Simulation summary

AlCuCs$_2$Cl$_6$ [C2/c, no. 15] by DFT-HSE06 → formation enthalpy -1.7 eV/atom
NiCo$_2$Ge$_2$ [R3m, no. 160] by optPBE-vdW → formation enthalpy 0.0 eV/atom
YZn3 [Pm-3m] by DFT (LDA) → formation enthalpy -0.2 eV/atom [experimental value: YZn3 (Pnma): formation enthalpy = -0.41 eV per atom (extrapolated from higher temperatures, at 298 K, from the vapour pressure of zinc)]
SmNi4As2 [P42/mnm] by DFT-r2SCAN → formation enthalpy -0.6 eV/atom
MgIr2Si2 [P4/nmm] by DFT-r2SCAN → formation enthalpy -0.7 eV/atom
Cd$_2$Pb$_3$S$_5$ [C2/m, no. 12] by DFT-HSE06 → formation enthalpy -0.5 eV/atom
HfSb [P4/nmm] by DFT-PBEsol → formation enthalpy -0.5 eV/atom
Rh$_3$FeZr$_4$ [P4/mmm, no. 123] by DFT-r2SCAN → formation enthalpy -0.6 eV/atom
La$_2$AsBi [R$\bar{3}$m, no. 166] by DFT-HSE06 → formation enthalpy -1.5 eV/atom
PtSr$_3$ [Cmcm, no. 63] by r2SCAN+rVV10 → formation enthalpy -0.5 eV/atom
Mn$_8$Sr$_{13}$O$_{30}$ [P$\bar{1}$, no. 2] by r2SCAN+U → formation enthalpy -2.6 eV/atom
Mg$_3$Bi$_2$O$_7$ [P$\bar{1}$, no. 2], spin polarization neglected by r2SCAN+rVV10 → formation enthalpy -2.1 eV/atom